Computed values

NSbSr2Zn(10-1) surface (#11), top layer Sb, then Sr, from the bulk band edges | HSE06 | E_vac − E_VBM: 3.7 eV
chalcopyrite As2MgSn, electrons in the conduction band | HSE06 + SOC | Seebeck coefficient at 900 K and a carrier concentration of 1e+18 cm⁻³: -360 μV K⁻¹ | Seebeck coefficient at 900 K and a carrier concentration of 1e+19 cm⁻³: -183 μV K⁻¹ | Seebeck coefficient at 900 K and a carrier concentration of 1e+20 cm⁻³: -116 μV K⁻¹
Im-3m K(110) on Im-3m W(110), fit 2 | r2SCAN+rVV10 | work of separation W_sep: 1.08 J m⁻² | closest atomic contact across the interface: 3.35 Å | work function of K minus that of W: -2.62 eV
Ni2Ta (#227) | PBEsol | V/N: 12 Å3/atom [experiment: Ni2Ta (I4/mmm): volume = 13.23 Å³/atom (diffraction)]
amorphous Ag13Si10Te67Se10 | r2SCAN+rVV10 (remark: a learned potential made the glass) | volumetric mass density: 5.727 g/cm3 | modulus of elasticity in tension: 23.791 GPa | mean coordination number: 3.100 | average bond length d_avg: 2.744 Å | formation energy per atom: 0.023 eV per atom
C4H7InO5(110) surface (#63), top layer H, then 2 H, C, CH, HO2 and C, from the bulk band edges | r2SCAN+rVV10 | E_vac − E_CBM: 1.3 eV
Hf6N2O (#162), neutral nitrogen monovacancy, 27-atom cell, from the pure elements | HSE06 (remark: doubtful: it includes the strain energy of another functional's geometry) | E_form: 3.1 eV
orthorhombic NaAlF4 (010) covered by tetragonal BaMoO4 (101) | r2SCAN+rVV10 with HSE06 band edges | ΔEv (BaMoO4 relative to NaAlF4): 2.22 eV | ΔEc (BaMoO4 relative to NaAlF4): -1.55 eV